Computed values

Calculations on hexagonal La₆FeAs₂ in P6̄2m with r2SCAN+rVV10 yield a log moment slope with log volume of 1.87 and a hydrostatic bulk modulus of 49.8 GPa.
Calculations on cubic BaSi₂ with DFT (r2SCAN) yield a mean Bader charge (Ba) of 1.24 e and a mean Bader charge (Si) of -0.62 e.
Calculations on orthorhombic OsTe₂ in Pnnm with DFT (r2SCAN) yield a lattice thermal conductivity along a at 300 K by the Boltzmann equation in r2SCAN of 26.63 W/(m K), a lattice thermal conductivity along b at 300 K by the Boltzmann equation in r2SCAN of 24.49 W/(m K), a lattice thermal conductivity along c at 300 K by the Boltzmann equation in r2SCAN of 38.82 W/(m K), a free path beyond which half of the heat is carried at 300 K by the Boltzmann equation in r2SCAN of 85.4 nm, a mean lattice thermal conductivity with one isotope of each element at 300 K by the Boltzmann equation in r2SCAN of 33.63 W/(m K) and a share of the heat-carrying phonons' scattering that is by four-phonon collisions at 300 K by the Boltzmann equation in r2SCAN of 5.0 %.
Calculations on hexagonal Rb₆MgS₄ in P6₃mc with r2SCAN+rVV10 yield an energy above hull of 0.0 meV/atom, a cohesive energy of 3.12 eV/atom and a density of 3.07 g/cm³.
With r2SCAN+rVV10, we obtain for monoclinic Tl₂BiPuS₄ in P2/m a mean Bader charge (Tl) of 0.60 e, a mean Bader charge (Bi) of 1.35 e, a mean Bader charge (Pu) of 1.81 e and a mean Bader charge (S) of -1.09 e.
Calculations on MnRuP in P21/c with DFT (r2SCAN) yield a mean Bader charge (Mn) of 0.70 e, a mean Bader charge (Ru) of -0.02 e and a mean Bader charge (P) of -0.68 e.
Calculations on hexagonal MoTe₂ in P6̄m2 with r2SCAN+rVV10 yield an energy of formation of -0.30 eV per atom. When MoTe2 (P21/m) is measured, the formation enthalpy is -84 kJ/mol (powder, 298.15 K, quoted from O'Hare and Hope).
With DFT (r2SCAN), we obtain for Zr4GeSi3 in Pm an elastic constant (C11) of 301 GPa, an elastic constant (C12) of 74.7 GPa, an elastic constant (C13) of 77.6 GPa, an elastic constant (C22) of 244 GPa, an elastic constant (C23) of 109 GPa and an elastic constant (C33) of 235 GPa.
With DFT (r2SCAN), we obtain for AgZnIn2 in Amm2 a mean Bader charge (Ag) of -0.48 e, a mean Bader charge (Zn) of -0.08 e and a mean Bader charge (In) of 0.28 e.
Calculations on electron carriers in monoclinic MoO₃ in Pc with r2SCAN + SOC yield a Seebeck coefficient at 600 K (doping 1e+18 per cm³) of -766 μV/K, a Seebeck coefficient at 600 K (doping 1e+19 per cm³) of -567 μV/K, a Seebeck coefficient at 600 K (doping 1e+20 per cm³) of -370 μV/K and a Seebeck coefficient at 600 K (doping 1e+21 per cm³) of -184 μV/K.
With DFT (r2SCAN), we obtain for the tetragonal TaGa₃(112) surface in I4/mmm (top layer TaGa₃, then TaGa₃) a tensile surface stress averaged over directions of 3.7 N/m.
With DFT (PBEsol), we obtain for Sn4GeSi3 in Cm a bulk modulus of 60 GPa.
With DD-RSH-CAM, we obtain for an oxygen-site vacancy in monoclinic Dy(IO₃)₃ in P2₁/c (4e (0.22, 0.21, 0.82)) (remark: further charges may be stable; 4f levels left out) a transition level above valence band (+2/+1) of 2.56 eV, a transition level below conduction band (+2/+1) of 3.76 eV, a transition level above valence band (+1/0) of 2.99 eV and a transition level below conduction band (+1/0) of 3.33 eV.
With DFT (r2SCAN), we obtain for tetragonal Ba₂Pd₃PtGa₄ in P4̄m2 a field gradient Vzz (Ba) of 2.49 ×10²¹ V/m², a field gradient's asymmetry (Ba) of 0.67, a quadrupole coupling size (Ba) of 14.2 MHz and a highest NQR line (Ba) of 7.61 MHz.
With r2SCAN+U, we obtain for rhombohedral CoPuF₆ in R3̄ a magnetisation of 0.095 T.
With DFT (r2SCAN), we obtain for orthorhombic Mg₂RuIn in Immm a states at the Fermi level of 0.25 per eV per atom.
With DFT (r2SCAN), we obtain for tetragonal Zn₂GaPN₄ in I4̄ (T = 300 K) a lattice thermal conductivity within one 100 nm grain (a) of 13 W/(m K), a lattice thermal conductivity within one 100 nm grain (b) of 13 W/(m K) and a lattice thermal conductivity within one 100 nm grain (c) of 13 W/(m K).
With r2SCAN+rVV10, we obtain for trigonal CdPtCl₆ in P3̄1c (T = 300 K) a median speed (heat carriers along the worst direction) of 1.0 km/s and a median lifetime (heat carriers along the worst direction) of 17 ps.
Calculations on C30H32N2 in P-1 with r2SCAN+rVV10 yield an elastic constant (C11) of 14.2 GPa, an elastic constant (C12) of 6.7 GPa, an elastic constant (C13) of 8.8 GPa, an elastic constant (C22) of 19.5 GPa, an elastic constant (C23) of 8.1 GPa and an elastic constant (C33) of 21.5 GPa.
Calculations on LaMgCo in Cmcm with DFT (r2SCAN) yield a resistivity times mean free path along worst axis of 56.6 ×10⁻¹⁶ Ω m².
Calculations on a chemically disordered alloy of ZnSeS (S fraction 0.745) in F4̄3m with DFT (r2SCAN) yield an energy of formation of -0.94 eV per atom.
Calculations on tetragonal Ca₂NiIr₃Ge₄ in P4̄m2 with DFT (r2SCAN) yield a magnetisation of 0.032 T and a spin polarisation at Fermi level of 7 %.
With DFT (r2SCAN), we obtain for In2Ge2O7 in Fd-3m a nearest neighbours (Ge–O) of 1.88 Å and a nearest neighbours (In–O) of 2.11 Å.
Calculations on cubic La₃YO₆ in Ia3̄ with r2SCAN shifted to the HSE06 gap yield an onset of direct absorption at 10 per μm of 5.65 eV, a direct absorption at 589 nm of 0.00 per μm and an efficiency of an ideal solar cell 0.5 μm thick by direct absorption of 0.0 %.